{"compound": "MgHg3Se4", "space_group": "P-43m", "method": "HSE06", "calculated least direct gap [eV]": 0.77, "calculated band gap with spin-orbit coupling [eV]": 0.64}
{"compound": "LiCaPO4", "space_group": "#82", "system": "(100) facet", "method": "r2SCAN", "surface energy [J/m²]": 0.69}
{"compound": "Al2Ga2TiO8", "space_group": "C2/m", "method": "PBEsol", "transverse speed of sound in a polycrystal [km/s]": 4.330, "elastic Debye temperature [K]": 650.9}
{"compound": "ordered Ga0.6Al0.4N", "space_group": "#36", "method": "r2SCAN", "energy of formation [eV per atom]": -1.04}
{"compound": "ordered Hg0.75Zn0.25S0.75Te0.25", "space_group": "#6", "system": "on the lattice of Cd3ZnS3Te", "method": "PBEsol", "lowest optical phonon at the zone centre (negative if imaginary) [cm⁻¹]": 22.85}
{"compound": "ScAlO3", "space_group": "R3c", "method": "r2SCAN", "volume [Å³ per atom]": 9.8, "measured": "ScAlO3 (Pnma): volume 9.30 Å³/atom (293 K, diffraction)"}
{"compound": "Eu6CrSi2S14", "space_group": "#143", "method": "r2SCAN", "states at the Fermi level [per eV per atom]": 0.86}
{"compound": "LaAuOS", "space_group": "#67", "method": "PBEsol", "remark": "doubtful", "mean electronic relative permittivity": 9.011, "long-wavelength refractive index (mean over directions)": 3.002}
{"compound": "BaHgO2", "space_group": "P63/mmc", "method": "DD-RSH-CAM", "calculated band gap [eV]": 5.43}
{"compound": "MgIrGa", "space_group": "#187", "method": "r2SCAN", "field gradient Vzz (Mg) [×10²¹ V/m²]": 0.25, "field gradient's asymmetry (Mg)": 0.00, "quadrupole coupling size (Mg) [MHz]": 1.22, "highest NQR line (Mg) [MHz]": 0.365, "field gradient Vzz (Ga) [×10²¹ V/m²]": 16.5, "field gradient's asymmetry (Ga)": 0.00}
{"compound": "glassy SiO2-SrO-CaO (molar ratio 60:24:16)", "method": "r²SCAN+rVV10", "remark": "a learned potential made the glass; this method failed its lab check; its conductivities tend to be low", "Allen-Feldman thermal conductivity (600 K) [W/(m K)]": 0.807}
{"compound": "Pd2Zn3", "space_group": "#164", "system": "+1% biaxial strain in the (0001) plane", "method": "r2SCAN", "volume [Å³ per atom]": 16.1}
{"compound": "ZnGaSnSb3", "space_group": "I4mm", "method": "r²SCAN+rVV10", "net moment [μB per atom]": 0.00}
{"compound": "ordered Ga0.5Al0.5P", "space_group": "#115", "system": "+3% uniaxial strain along [100], other dimensions held", "method": "PBEsol", "energy relative to the unstrained cell [meV/atom]": 8.535, "uniaxial stress, positive in tension [GPa]": 4.499}
{"compound": "Fe2PtNiN", "space_group": "#123", "system": "at 10 GPa", "method": "TM", "net moment [μB per atom]": 1.25}
{"compound": "Heusler ScCu2Ga", "space_group": "#225", "method": "r2SCAN", "energy of formation [eV per atom]": -0.40}
{"compound": "Y2IrGa", "space_group": "#123", "method": "r2SCAN", "energy of formation [eV per atom]": -0.75}
{"compound": "Ca2Ag2SeTeF2", "space_group": "P4mm", "method": "HSE06", "volume [Å³ per atom]": 19.8}
{"compound": "3R-MoTe2", "method": "r²SCAN+rVV10 and r²SCAN", "largest shear thickness coupling k2 [%]": 4.3, "largest clamped film e31f [C/m²]": 0.77, "largest harvesting figure [GPa]": 3.3}
{"compound": "Ta2V4O9", "space_group": "#165", "method": "r²SCAN+U", "remark": "without LO-TO splitting", "top optical phonon [cm⁻¹]": 699}
{"compound": "Ca2SbF", "space_group": "#64", "system": "(110) facet, outermost layer Sb, subsurface Ca, from the bulk band edges", "method": "r²SCAN+rVV10", "surface electron affinity [eV]": 2.41}
{"compound": "BaNiF5", "space_group": "#19", "method": "r²SCAN+U and HSE06", "elastic constant (C11) [GPa]": 65.9, "elastic constant (C12) [GPa]": 44.2, "elastic constant (C13) [GPa]": 29.5, "elastic constant (C22) [GPa]": 84.4, "elastic constant (C23) [GPa]": 44.0, "elastic constant (C33) [GPa]": 127}
{"compound": "Na2CeSc2Se6", "space_group": "C2/m", "method": "HSE06", "calculated least direct gap [eV]": 2.03, "calculated band gap with spin-orbit coupling [eV]": 1.75, "calculated least direct gap with spin-orbit coupling [eV]": 1.84}
{"compound": "Li4Ti3S8", "space_group": "#166", "method": "r2SCAN", "energy above hull [meV/atom]": 36, "cohesive energy [eV/atom]": 4.44, "density [g/cm³]": 2.60}
{"compound": "Nb2PdS6", "space_group": "#12", "method": "r²SCAN+SOC", "remark": "The undoped crystal's own electrons and holes change the coefficient by 10 μV/K or more up to 10²⁰ per cm³ at 300 K, up to 10²⁰ at 600 K and up to 10²¹ at 900 K, and the second set's often at heavier doping and lower temperature too. Those values, of which some even have their sign reversed, hang on the overlap, and on giving electrons and holes the same relaxation time. r2SCAN can close a real gap. HSE06 gives these bands a gap of 0.01 eV", "undoped Seebeck coefficient (300 K) [μV/K]": -19, "undoped Seebeck coefficient (600 K) [μV/K]": -21, "undoped Seebeck coefficient (900 K) [μV/K]": -20}
{"compound": "rock-salt CsF", "method": "r2SCAN", "remark": "without LO-TO splitting", "top optical phonon [cm⁻¹]": 124, "measured": "CsF (Fm-3m): highest zone-centre phonon 127 cm⁻¹ (film, far-infrared transmission)"}
{"compound": "wurtzstannite Cu2CdGeS4", "method": "r²SCAN+D3", "volume [Å³ per atom]": 19.5, "measured": "volume 19.85 Å³/atom (diffraction)"}
{"compound": "Mg3Cu2Zn2P4", "space_group": "#164", "system": "p-type transport", "method": "HSE06+SOC", "highest power factor over relaxation time (with a coefficient of at least 100 microvolt per K, 900 K) [×10¹⁰ W/(m K² s)]": 22}
{"compound": "Sc2TaRu3", "space_group": "#123", "method": "r2SCAN", "volume [Å³ per atom]": 16.1}
{"compound": "Ca3As2P", "space_group": "#189", "method": "r²SCAN and r²SCAN+rVV10", "highest polar longitudinal frequency [cm-1]": 297}
{"compound": "Fe2Ni3Pd4", "space_group": "#12", "method": "r2SCAN", "states at the Fermi level [per eV per atom]": 0.88}
{"compound": "Li3Ga2", "space_group": "#166", "method": "r²SCAN+rVV10", "calculated band gap [eV]": 0.00}